Calculated properties

antiperovskite SnCo3C
functional: DFT (r2SCAN)
R(450 nm): 38 %
R(550 nm): 46 %
R(633 nm): 38 %
R(650 nm): 39 %

SnLiRbSe3 (P21/m)
functional: r²SCAN+rVV10
convex hull distance ΔE_hull: 34 meV atom⁻¹
cohesive energy Ec: 3.32 eV/atom
mass density: 4.55 g/cc
heat of formation with spin-orbit effects included: -0.976 eV/atom

B2 WMo (Pm-3m), Pb_Mo, 25% Pb
functional: PBEsol+DMFT
largest persistent d-electron local moment in the paramagnet: 0.086 μB
maximum short-time (τ = 0) d-shell moment: 1.706 μB

ZnMg5 (Amm2)
functional: DFT (PBEsol)
K0: 41 GPa

TeSe (P212121)
functional: r²SCAN+rVV10 shifted to the HSE06 gap
theoretical energy difference ΔE (absorption onset minus band gap): 0.29 eV
direct absorption edge (α = 10 μm⁻¹): 1.75 eV
coefficient of direct absorption for 589 nm light: 21 per μm
maximum theoretical PV efficiency for a 0.5-micrometer-thick absorber (direct absorption only): 24.0 %

(211)-oriented V26Zr surface (Im-3m)
functional: DFT (r2SCAN)
surface energy γ: 2.61 J m-2

zinc-blende cadmium sulphide, +2% uniaxial strain along [001]
functional: hybrid DFT (HSE06)
theoretical band gap Eg: 1.87 eV
lab value: unstrained CdS (F-43m): band gap 2.5 eV

Bi4Au3La3 (I-43d), Au_i, in the growth that favours it most
functional: r²SCAN+rVV10 with HSE06 band edges
energy of formation for net charge +1 with the electron chemical potential at the VBM: 0.23 eV
energy of formation for net charge 0 with the electron chemical potential at the VBM: 1.00 eV